Computed values

Within r2SCAN shifted to the HSE06 gap, RbIn(SeO4)2 in R-3 is found to have an onset of direct absorption at 1 per μm of 5.64 eV, a calculated onset above band gap of 0.66 eV, an onset of direct absorption at 10 per μm of 6.24 eV, a direct absorption at 589 nm of 0.00 per μm and an efficiency of an ideal solar cell 0.5 μm thick by direct absorption of 0.0 %.
AsSeCl in P3m1 was studied in LDA (remark: without LO-TO splitting), where its top optical phonon equals 281 cm⁻¹.
CsLaI4 in Cmc21 was studied in r2SCAN+rVV10, where its quadrupole coupling size (La) equals 33.0 MHz and its highest NQR line (La) equals 7.00 MHz.
Within N12, a (11-20) slab of InAl3PAs3 in P3m1 (4.0 Å film) is found to have a surface electron affinity of 3.34 eV.
Within r2SCAN+rVV10, HoNiIn5 in P4/mmm is found to have a bulk modulus of 77 GPa.
Sc2Si in P-3m1 was studied in MACE-MPA-0 (machine-learned potential) (remark: doubtful: it includes the strain energy of another functional's geometry), where its energy of formation equals -0.18 eV per atom.
A (212) slab of AuSnF6 in P-1 (top layer F, then 2 F, from the bulk band edges) was studied in r2SCAN+rVV10, where its surface ionization energy equals 8.55 eV.
Within the RPA on formation and cohesion (on r2SCAN's orbitals), Sb2SiTe4 in R-3m is found to have a cohesive energy by the RPA of 2.69 eV per atom and a formation energy by the RPA of 0.00 eV per atom.
Mn2FeF6 in P42/mnm (at 300 K) was studied in r2SCAN+U, where its frequency below which heat is carried (50%) equals 78 cm-1 and its frequency below which heat is carried (90%) equals 187 cm-1.
Within r2SCAN, a (100) slab of half-Heusler ScPdSb (top layer half a plane of Pd, then ScSb) is found to have a surface energy of 1.26 J/m².
Within r2SCAN, wurtzite GaP in P63mc (at 600 K) is found to have a lattice thermal conductivity (a) of 44 W/(m K), a lattice thermal conductivity (b) of 44 W/(m K) and a lattice thermal conductivity (c) of 42 W/(m K).
La replacing Ba in Ba2Mg(BO3)2 in R-3m was studied in r2SCAN with HSE06 band edges, where its transition level above valence band (+1/0) equals 5.24 eV, its transition level below conduction band (+1/0) equals 1.37 eV, its transition level above valence band (0/-1) equals 5.73 eV and its transition level below conduction band (0/-1) equals 0.88 eV.
Within r2SCAN, VMnCAs in P-3m1 is found to have a states at the Fermi level of 0.35 per eV per atom.
Within r2SCAN, Yb6LuScO2 in Fm-3m (remark: doubtful) is found to have an energy of formation of -1.13 eV per atom.
Within r2SCAN with HSE06 band edges, F replacing S in AgZnGaS3 in Cm (site 2a at 0.5 0 0.7) is found to have a transition level above valence band (+1/-1) of 1.53 eV and a transition level below conduction band (+1/-1) of 0.40 eV.
C2/c Y2MoO6(010) with a P63/mmc Nb4AlC3(0001) overlayer was studied in r2SCAN+rVV10 with HSE06 band edges (remark: this method failed a lab check: a barrier's change between two metals on one substrate), where its electron barrier equals 0.37 eV and its hole barrier equals 2.96 eV.
Within r2SCAN, Ba2AuGa3 in Fmmm is found to have a states at the Fermi level per eV per atom of its element (Ba 5d) of 0.52, a states at the Fermi level per eV per atom of its element (Au 5d) of 0.082, a states at the Fermi level per eV per atom of its element (Ga 4s) of 0.031 and a states at the Fermi level per eV per atom of its element (Ga 4p) of 0.65.
Within r2SCAN, a (110) slab of CaIr2B2 in Fddd is found to have a surface energy of 1.74 J/m².
Cs2MgGeS4 in Fddd was studied in r2SCAN+rVV10, where its energy of formation equals -1.26 eV per atom.
Within r2SCAN, Zr2Pd9In in P4/mmm is found to have an energy of formation of -0.76 eV per atom.
Ba2SmReO6 in Fm-3m was studied in r2SCAN (remark: 4f levels left out), where its states at Fermi level with spin-orbit coupling equals 0.47 per eV per atom.
Cu2MgO4 in I41/amd (at 300 K) was studied in r2SCAN, where its lattice thermal conductivity within one 100 nm grain (a) equals 24 W/(m K), its lattice thermal conductivity within one 100 nm grain (b) equals 24 W/(m K) and its lattice thermal conductivity within one 100 nm grain (c) equals 3.0 W/(m K).
a Ta(110) contact to monolayer MoSSe (S side down) was studied in r2SCAN+rVV10 with HSE06 band edges (remark: the sheet didn't stay whole; this method failed a lab check: a barrier's change between two contacts, against spectra), where its electron barrier equals 0.730 eV and its hole barrier equals 1.22 eV.
Within HISS, a (010) slab of Sc2Se3 in P21/m (13.3 Å film) is found to have a calculated smallest direct gap of 2.473 eV. As measured, bulk Sc2Se3 (Fddd) has a band gap of 2.13 eV.
Within r2SCAN, the (0001) surface of LaPtSn in P-62m (ending in Pt2Sn3 over La3Pt and, on the other side, ending in La3Pt over Pt2Sn3) is found to have a mean surface energy of 1.37 J/m² and a mean tensile surface stress averaged over directions of 1.5 N/m.
Within r2SCAN, SrZn2Ge2 in C2/m is found to have an absorption of a small sphere in water (400 to 700 nm) of 9.9 μm²/μm³ and an absorption of a small sphere in water (700 to 1350 nm) of 3.4 μm²/μm³.
Within r2SCAN, ZnInGaS4 in I-4 is found to have a highest mode slope of 5.1 cm-1/GPa, a highest mode Gruneisen parameter of 0.64, a least Gruneisen parameter of modes from 50 cm-1 of 0.0 and a bulk modulus of 44 GPa.
MgMnF5 in P-1 was studied in r2SCAN+U, where its elastic constant (C24) equals -9.2 GPa, its elastic constant (C25) equals -2.5 GPa, its elastic constant (C26) equals 9.5 GPa, its elastic constant (C34) equals 4.4 GPa, its elastic constant (C35) equals -10.9 GPa and its elastic constant (C36) equals -1.0 GPa.
Within PBEsol, ScCd3AlO6 in R3m (at 12 GPa) is found to have a lowest optical phonon at the zone centre (negative if imaginary) of -35.49 cm⁻¹.
Within r2SCAN, LaRhGa2Al4 in P4/mmm is found to have an interband ε2 (0.5 eV) of 52, an interband ε2 (0.75 eV) of 45, an interband ε2 (1 eV) of 36, an interband ε2 (1.25 eV) of 28, an interband ε2 (1.5 eV) of 21 and an interband ε2 (2 eV) of 18.
α-Ta5Si3 in I4/mcm was studied in r2SCAN+rVV10, where its energy of formation equals -0.68 eV per atom. In the lab, it shows a formation enthalpy of -419.2 kJ/mol (powder, Knudsen effusion or EMF measurements).
Within r2SCAN, YPtAg2 in I4/mmm is found to have a states at Fermi level with spin-orbit coupling of 0.32 per eV per atom.